Calculated properties

Q: What does r2SCAN+rVV10 give for Rb2BeBr4 (P21/m)?
A: The effective electron mass m*e (∥ [10−1]) is 0.35 m_e, the effective electron mass at 20° to the [101] direction is 0.37 m_e and the me* along b is 0.38 m_e.

Q: What does r²SCAN give for In2WN4 (I-4)?
A: The net magnetization is 0.0 μB per atom.

Task: estimate the r2SCAN+rVV10 result for R-3m NaYS2(0001) on R-3m Bi2Se3(0001).
Answer: ideal work of separation (W_sep) 0.32 J/m², shortest film–substrate distance 3.14 Å and interface dipole (ID) -1.00 eV

Q: What does r²SCAN give for CeCu2Si2 (I4/mmm, no. 139)?
A: The ratio of absorption cross-section to particle volume for a small sphere suspended in water at wavelengths of 400 to 700 nm is 15 μm²/μm³ and the ratio of absorption cross-section to particle volume for a small sphere suspended in water at wavelengths of 700 to 1350 nm is 5.5 μm²/μm³.

Task: estimate the r²SCAN result for Y3ThRu4 (R-3m, no. 166).
Answer: 4d-projected electron count per Y site in the occupied bands 2.0, occupied Y 4d band centre relative to EF -2.01 eV, 6d-projected electron count per Th site in the occupied bands 2.8, occupied Th 6d band centre relative to EF -2.49 eV, 5f-projected electron count per Th site in the occupied bands 0.7 and occupied Th 5f band centre relative to EF -1.55 eV

Q: What does r²SCAN give for Sc3NiPd2 (P4/mmm, no. 123)?
A: The plasma energy ħω_p along a is 6.3 eV and the c-axis plasma frequency is 6.3 eV.

Task: estimate the r²SCAN result for Ba6Bi2O11 (P1, no. 1).
Answer: O2 release energy 2.20 eV per molecule and first-step weight loss due to O2 release 1.1 %

Q: What does r²SCAN give for YCo2BP (I4mm, no. 107)?
A: The ε2^inter(3 eV) is 10 and the ε2^inter(5 eV) is 9.4.

Q: What does HSE give for an Y substitutional on La in hexagonal La2O3 (remark: shallow levels aren't counted)?
A: The most positive stable charge state is 1 e.

Q: What does r²SCAN give for LiMgHf2Rh4 (R-3m, no. 166)?
A: The CIELAB lightness is 72, the a* is 17, the CIE b* is -1 and the C* value in CIELAB color space is 17.

Q: What does r²SCAN give for MnFe3Te4 (Cm, no. 8)?
A: The single-crystal elastic constant C46 is -0.7 GPa.

Task: estimate the r2SCAN with HSE06 band edges result for an YCu2/N-terminated diamond (001) stack (remark: this method failed its lab check).
Answer: electron barrier height 3.32 eV and hole barrier height 1.97 eV

Q: What does HSE give for Rb3TiCl4F2 (I4/mmm, no. 139)?
A: The calculated E_gap is 3.7 eV.

Task: estimate the r²SCAN result for Ni2CuZn6 (P-3m1, no. 164).
Answer: ε1 at 633 nm -2.6 and ε″(633 nm) 8.0

Q: What does r2SCAN+rVV10 give for the 119Sn nuclear gamma resonance (NGR) spectrum of USnTe4 (Cmc2_1, no. 36)?
A: The δ(Sn) relative to CaSnO3 or SnO2 is 3.35 mm/s, the quadrupole splitting ΔEQ of Sn is -0.54 mm/s, the Vzz(Sn) is 6.06 ×10²¹ V/m² and the asymmetry parameter η of the Sn EFG tensor is 0.69.

Q: What does MACE-MPA-0+D3(BJ) (machine-learned potential) give for C2H6Cl5SeTa (Cmc2_1, no. 36) (+2.25% shear strain between [001] and [100])?
A: The energy difference ΔE with respect to the unstrained lattice is -0.032 meV atom⁻¹ and the τ is -0.043 GPa.

Task: estimate the CAM-B3LYP result for K3SmAs2S8 (C2/c, no. 15) (on the r2SCAN+rVV10 structure) (remark: 4f levels left out).
Answer: calculated direct gap Eg^dir 5.74 eV
In the lab, it shows a band gap of 2.2 eV (UV/vis/NIR spectroscopy).

Q: What does HSE give for an antifluorite Na2Te(331) slab (Na termination above Te, from the bulk band edges)?
A: The E_vac − E_CBM is 2.1 eV.

Task: estimate the ensemble Monte Carlo (on r2SCAN's valleys corrected by HSE06, with an input set by hand) result for GaSe (C2/m, no. 12) (bands: hse06, direction: fastest, kelvin: 300, field: 100, length: 50, height: 0.06) (remark: with an input chosen by hand).
Answer: μe along the field (Monte Carlo) 250 cm² V⁻¹ s⁻¹

Task: estimate the r2SCAN+rVV10 result for Pbcn FeAl3Si2(001) on Pna21 BiInO3(110).
Answer: shortest film–substrate distance 1.76 Å and interface dipole (ID) 1.41 eV

Task: estimate the HSE result for K2TiF6 (P6_3mc, no. 186).
Answer: electronic dielectric constant 2.12, optical refractive index 1.46, birefringence magnitude 0.014, electronic zero-frequency reflectivity R(0) 0.035 and electronic polarisability 8.70 Å³ per formula unit
Experimentally, K2TiF6 (P-3m1) has a refractive index of 1.475 (at 589 nm).

Task: estimate the HSE06 + spin-orbit coupling result for Al0.5625Ga0.4375N/AlN on AlN(0001) (remark: this method failed a lab check: barrier for holes).
Answer: valence band offset (Al0.5625Ga0.4375N relative to AlN) 0.361 eV

Q: What does r2SCAN+rVV10 give for ordered La3GeTe0.5Se1.5 (C2/m, no. 12)?
A: The modulus of elasticity in shear is 37.2 GPa, the E is 93.7 GPa, the Poisson ratio is 0.26, the D_calc is 6.17 g/cc, the bulk modulus −V(∂P/∂V) is 65.5 GPa and the universal anisotropic index is 1.5.

Q: What does r2SCAN+rVV10 give for C4H8GeO8 (P2_1/c, no. 14)?
A: The mean atomic volume is 9 A^3/atom.
In the lab, it shows a volume of 9.22 Å³/atom (diffraction).